Computed values

Hg8Sb3O4F15 [P-1] by hybrid DFT (HSE06) -> theoretical direct band gap 2.55 eV
Sr2Sb2O2S3 [P2/c] by hybrid DFT (HSE06) -> theoretical direct band gap 2.18 eV [experimental value: Sr2Sb2O2S3 (P21/c): band gap = 2.44 eV (powder, diffuse reflectance)]
IrRbCs2Cl6 [Fm-3m] by r2SCAN+rVV10 -> theoretical direct band gap 2.46 eV
YRbSe2 [P63/mmc] by hybrid DFT (HSE06) -> theoretical direct band gap 3.62 eV
Cs2LiP7 [P1] by DFT (r2SCAN) -> theoretical direct band gap 2.51 eV
AgLuOSe [Ibca] by hybrid DFT (HSE06) -> theoretical direct band gap 2.49 eV
strontium tellurite (SrTeO3) [R3c] by hybrid DFT (HSE06) -> theoretical direct band gap 3.85 eV
ScH6P3O6 [R-3] by hybrid DFT (HSE06) -> theoretical direct band gap 7.20 eV
CsSb3Te2 [C2] by r2SCAN+rVV10 -> theoretical direct band gap 0.67 eV
SnLa2Br2 [R-3m] by r2SCAN+rVV10 -> theoretical direct band gap 0.59 eV
TaLa2SbO8 [I-4] by hybrid DFT (HSE06) -> theoretical direct band gap 5.32 eV, calculated density 6.91 g cm⁻³, energy relative to competing phases 34 meV/atom
thallium fluoride (TlF) [Pbcm] by hybrid DFT (HSE06) -> theoretical direct band gap 4.49 eV, calculated density 7.34 g cm⁻³, energy relative to competing phases -176 meV/atom [experimental value: density = 8.23 g/cm³ (277 K)]
NiNa5O3Se [Pmc21] by DFT (r2SCAN) -> theoretical direct band gap 1.32 eV
WTiNa2O6 [R3] by hybrid DFT (HSE06) -> theoretical direct band gap 5.38 eV, calculated density 5.07 g cm⁻³
zirconium oxysulfide (ZrOS) [R-3m] by hybrid DFT (HSE06) -> theoretical direct band gap 3.27 eV
TiY2SiO7 [Cm] by PBE0 -> theoretical direct band gap 7.14 eV, calculated density 3.99 g cm⁻³
NaAcO2 [R-3m] by hybrid DFT (HSE06) -> theoretical direct band gap 5.01 eV, calculated density 6.66 g cm⁻³
strontium carbonate (SrCO3) [Ama2] by hybrid DFT (HSE06) -> theoretical direct band gap 6.78 eV
cubic Na3SbSe4 [I-43m] by hybrid DFT (HSE06) -> theoretical direct band gap 1.93 eV
LiCsSiP2 [I-4m2] by hybrid DFT (HSE06) -> theoretical direct band gap 1.32 eV
beta-copper(I) iodide [P63mc] by hybrid DFT (HSE06) -> theoretical direct band gap 2.76 eV [experimental value: CuI (γ, zincblende, F-43m): band gap = 3.12 eV (direct)]
TiHf3O8 [P2] by r2SCANh -> theoretical direct band gap 4.77 eV, calculated density 8.45 g cm⁻³, energy relative to competing phases 34 meV/atom
magnesium orthostannate (Mg2SnO4) [Cmmm] by hybrid DFT (HSE06) -> theoretical direct band gap 5.14 eV
Bi2PdK2 [Cmcm] by hybrid DFT (HSE06) -> theoretical direct band gap 0.87 eV
GaCsSe2 [C2/c] by hybrid DFT (HSE06) -> theoretical direct band gap 3.54 eV
ReCr2O6 [P42/mnm] by r2SCAN+rVV10 -> theoretical direct band gap 0.40 eV
PdSr2O3 [Immm] by DFT (r2SCAN) -> theoretical direct band gap 0.93 eV
ZrCuSiAs-type ZnLaAsO by DFT (r2SCAN) -> theoretical direct band gap 0.88 eV [experimental value: band gap = 1.5 eV (tetragonal ZrCuSiAs-type, quoted from earlier work)]
TiTe2O6 [P21] by DFT (r2SCAN) -> theoretical direct band gap 3.14 eV
cubic strontium germanate by hybrid DFT (HSE06) -> theoretical direct band gap 2.85 eV [experimental value: smallest direct gap = 3.5 eV (cubic perovskite)]
CaSr3O4 [Cmmm] by hybrid DFT (HSE06) -> theoretical direct band gap 4.84 eV
HfNaCsF6 [Amm2] by hybrid DFT (HSE06) -> theoretical direct band gap 7.38 eV, calculated density 4.45 g cm⁻³, energy relative to competing phases 92 meV/atom